With r²SCAN, we obtain for Na₂AgRuF₈ (Cmmm) a calculated min. direct gap of 0.32 eV.
With r2SCAN with HSE06 band edges, we obtain for a H interstitial in Cu₂CdGeTe₂S₂ (C2) a transition level ε(1+/0) measured from the VBM of 0.91 eV and a transition level ε(1+/0) measured down from the CBM of 0.13 eV.
Calculations on NiSbSe₄ (P2/m) with r2SCAN+rVV10 yield an elastic stiffness constant C44 of 12.2 GPa, an elastic stiffness constant C55 of 10.6 GPa, an elastic stiffness constant C66 of 37.5 GPa, an elastic stiffness constant C15 of 2.6 GPa, an elastic stiffness constant C25 of -3.3 GPa and an elastic stiffness constant C35 of -0.3 GPa.
With PBEsol, we obtain for SrCu4In (F-43m) (on the lattice of CaCu4In) a resistivity ρ at 300 K of 14.7 μΩ cm.
With TM, we obtain for a neutral vacancy on the Ca sublattice (site 3 of 3) in Ca₅Mg (P4/mmm) (24-atom cell, Ca-rich) (remark: doubtful: it includes the strain energy of another functional's geometry) a defect formation energy of 1.39 eV.
With r²SCAN, we obtain for a NiTi/HfO₂ stack (remark: a learned potential made the glass) a vacuum work function of the electrode cleaved from the insulator of 3.59 eV and a work per unit area to separate the interface without relaxation of 3.14 J/m^2.
Calculations on CrFePt2 (I-4m2) with r²SCAN yield an electric field gradient Vzz at Cr of -0.78 ×10²¹ V/m², a Cr quadrupolar asymmetry parameter ηQ of 0.00, a Cr quadrupolar coupling constant CQ (absolute value) of 2.84 MHz, a highest Cr NQR frequency of 1.42 MHz, an electric field gradient Vzz at Fe of -0.64 ×10²¹ V/m² and a Fe quadrupolar asymmetry parameter ηQ of 0.00.
Calculations on HfRhP (P2₁/m) with r²SCAN yield a shortest Rh–P bond length of 2.38 Å and a shortest Hf–P bond length of 2.66 Å.
With r²SCAN, we obtain for Fe₂Pd₉Ag (P4/mmm) a mean atomic volume of 14.8 Å³ per atom.
Calculations on AgBi₂O₃F (P2₁/m) with r2SCAN and r2SCAN+rVV10 yield a highest polar LO phonon frequency of 586 cm⁻¹.
In the lab, ZnTe (F-43m) shows an electronic permittivity of 7.28 (sphalerite) and a refractive index of 2.79 (at 1064 nm). With HSE06, we obtain for ZnTe (F-43m) a high-frequency dielectric constant of 7.33, a real part of the refractive index of 2.71, a birefringence of 0.000, a normal-incidence reflectivity from ε∞ of 0.212 and an electronic polarizability αe of 9.11 Å³ per formula unit.
With r2SCAN+rVV10, we obtain for Fr₅I₄Cl (Immm) a hull distance of 67 meV/atom, a ρ_calc of 4.89 g/cm^3 and a formation energy with SOC of -1.774 eV per atom.
Calculations on Rb₂W₂O₇ (P2₁/c) with phonons at Γ and the response to a field (r2SCAN+U) yield a relative permittivity εr (static, AMSET input) of 14.3 and a polar phonon effective energy ħω_eff of 50 meV.
In experiments on VO (Fm-3m), the volume is 8.57 Å³/atom (diffraction). Calculations on VO (P6₃/mmc) with r2SCAN+U yield a mean atomic volume of 10.0 Å³ per atom.
Calculations on Zr₂Pt₂GaBi (I4̄2d) (+1% biaxial strain in the (110) plane) with PET-OMAD-S (machine-learned potential) yield a mean atomic volume of 21.2 Å³ per atom.
Calculations on NbV4W (F-43m) with r²SCAN yield a R(450 nm) of 58 %, a R(550 nm) of 63 %, a R(633 nm) of 63 % and a R(650 nm) of 63 %.
Calculations on a sheet of AlIn2Se3 (P1) (2 layers) with HSE06+D3 yield a cleavage energy of 0.18 J/m^2.
Calculations on Fe₃CoGa (Cm) with r²SCAN yield an elastic shear modulus of 79 GPa and an elastic modulus of 204 GPa.
With r²SCAN, we obtain for Y4CNS2 (P2/m) an imaginary part of the interband dielectric function at 3 eV of 3.8 and an imaginary part of the interband dielectric function at 5 eV of 5.6.
With r²SCAN, we obtain for Cu₂AgAu₂Ga₂ (C2/m) an elastic stiffness constant C44 of 39.3 GPa, an elastic stiffness constant C55 of 36.1 GPa, an elastic stiffness constant C66 of 37.0 GPa, an elastic stiffness constant C15 of 5.6 GPa, an elastic stiffness constant C25 of 8.7 GPa and an elastic stiffness constant C35 of -12.6 GPa.
Calculations on amorphous Si₀.₄₁Al₀.₃₈Ca₀.₂₁O₀.₆₄N₀.₆₄ with r2SCAN+rVV10 (remark: a learned potential made the glass) yield an average Al Born effective charge Z* of 2.69 e, an average Ca Born effective charge Z* of 2.42 e, an average N Born effective charge Z* of -2.33 e, an average O Born effective charge Z* of -2.01 e and an average Si Born effective charge Z* of 3.05 e.
Calculations on a neutral C interstitial in Nb₁₄WPt (Cmmm) (32-atom cell) with N12 yield a density of electronic states g(E) within roughly 0.4 eV on either side of the Fermi level of 0.956 states/eV per atom.
Calculations on ScZn₂ (P3̄m1) with r2SCAN+SOC yield a formation enthalpy of -0.33 eV per atom.
With r2SCAN+rVV10, we obtain for Fr₂FeS₂ (Ibam) a mean local plus induced spin moment per Fe atom of 4 Bohr magnetons.
With HSE06, we obtain for Eu₃Bi₂ (P3̄m1) a lowest ω_opt(Γ) (< 0 if imaginary) of 51.35 cm⁻¹.
Calculations on monoclinic Ta₂O₅ (100) covered by bct In (101) with r2SCAN+rVV10 (remark: this method failed a lab check: work of separation) yield a work of separation of 0.46 J/m^2.
With r2SCAN+rVV10, we obtain for cubic Ar (100) covered by cubic TiN (100) a shortest distance across the interface of 3.43 Å and a dipole potential step across the interface of 0.243 eV.
With r²SCAN, we obtain for InAl2NAs2 (Imm2) a lowest ω_opt(Γ) (< 0 if imaginary) of 102.8 cm⁻¹.
With r2SCAN+rVV10, we obtain for Mg₃In₂Se₆ (R3) a dν/dP of the highest-wavenumber mode of 9.4 cm-1/GPa, a mode gamma of the highest-energy phonon of 0.97, a min. Grüneisen γ (modes ≥ 50 cm-1) of -0.2 and an elastic bulk modulus of 35 GPa.
With r2SCAN+U, we obtain for Fe₃OF₅ (Cmmm) a bulk elastic modulus of 124 GPa.
Calculations on CsRb₂KI₄ (P2/m) with r2SCAN+rVV10 yield a splitting of the top two valence bands of 0.00 eV.
Calculations on ZnSnF₆ (R3̄) with LDA yield a formation enthalpy of -2.64 eV per atom.